DFT results

According to HSE06, Cu2BeGeTe4 (space group I-4) has a calculated least direct gap of 1.03 eV and a calculated band gap with spin-orbit coupling of 0.47 eV.

According to r2SCAN, monoclinic SrBON (space group P2₁/c, monoclinic) has a calculated least direct gap of 3.90 eV.

In the lab, CuScS2 (P3m1) shows a smallest direct gap of 2.3 eV (optical absorption) and a band gap of 2.05 eV (powder, diffuse reflection spectroscopy). At the HSE06 level, CuScS2 (space group P3m1) shows a calculated least direct gap of 2.68 eV and a calculated band gap with spin-orbit coupling of 1.88 eV.

At the r2SCAN+U level, pyroxene CaNiGe₂O₆ shows a calculated least direct gap of 3.31 eV.

According to HSE06, hexagonal molybdenum dioxide (space group P6₃/mmc, hexagonal) has a calculated least direct gap of 2.25 eV and a calculated band gap with spin-orbit coupling of 1.18 eV.

At the HSE06 level, trigonal NaGaPH (space group P3m1, trigonal) shows a calculated least direct gap of 3.14 eV and a calculated band gap with spin-orbit coupling of 2.60 eV.

At the HSE06 level, tetragonal RbBaPaS₄ (space group I4mm, tetragonal) shows a calculated least direct gap of 2.56 eV, a calculated band gap with spin-orbit coupling of 2.07 eV and a calculated least direct gap with spin-orbit coupling of 2.36 eV.

According to HSE06, triclinic La₃Mo₄O₁₆F (space group P1̄, triclinic) has a calculated least direct gap of 5.09 eV and a calculated band gap with spin-orbit coupling of 5.09 eV.

At the HSE06 level, orthorhombic K₂AuBi (space group Cmcm, orthorhombic) shows a calculated least direct gap of 1.58 eV.

At the HSE06 level, monoclinic CsB₆As₅ (space group C2/m, monoclinic) shows a calculated least direct gap of 2.12 eV, a density of 3.70 g/cm³ and an energy above competing phases of -21 meV/atom.

Experiment gives YN (Fm-3m) a smallest direct gap of 1.45 eV (powder, optical absorption edge). At the r2SCAN0 level, rock-salt YN (space group Fm-3m) shows a calculated least direct gap of 2.49 eV.

According to HSE06, rhombohedral Tl₂HgThBr₆ (space group R3, rhombohedral) has a calculated least direct gap of 4.13 eV, a calculated band gap with spin-orbit coupling of 3.72 eV and a calculated least direct gap with spin-orbit coupling of 3.77 eV.

According to HSE06, hexagonal MoSiC₂ (space group P6₃mc, hexagonal) has a calculated least direct gap of 0.98 eV.

According to HSE06, BaVF7 (space group P21/m) has a calculated least direct gap of 4.35 eV and a calculated band gap with spin-orbit coupling of 4.30 eV.

According to HSE06, tetragonal SrGdCoO₄ (space group I4mm, tetragonal) has a calculated least direct gap of 3.15 eV.

At the r2SCAN+rVV10 level, tetragonal Zn₂SnSe₄ (space group I4̄2m, tetragonal) shows a calculated least direct gap of 1.43 eV.

According to G0W0 from HSE06, BaMn2As2 (space group I4/mmm) (on the r2SCAN structure) has a calculated least direct gap of 1.35 eV.

At the HSE06 level, KCa(NH2)3 (space group P21/c) shows a calculated least direct gap of 3.68 eV and a calculated band gap with spin-orbit coupling of 3.61 eV.

According to HSE06, monoclinic Cr₃S₄ has a calculated least direct gap of 0.69 eV.

At the HSE06 level, CuInI4 (space group I-4) shows a calculated least direct gap of 2.42 eV, a calculated band gap with spin-orbit coupling of 2.16 eV and a calculated least direct gap with spin-orbit coupling of 2.16 eV.

According to HSE06, monoclinic Na₂CaUSe₄ (space group P2/m, monoclinic) has a calculated least direct gap of 2.53 eV.

According to r2SCAN, monoclinic AgRhF₆ (space group P2₁/c, monoclinic) has a calculated least direct gap of 0.24 eV.

At the r2SCAN+U level, monoclinic Tm₂CuB₄O₁₀ (space group P2₁/c, monoclinic) (remark: 4f levels left out) shows a calculated least direct gap of 2.25 eV.

At the HSE06 level, monoclinic Rb₂CdNp₂Se₆ (space group C2/m, monoclinic) shows a calculated least direct gap of 2.08 eV.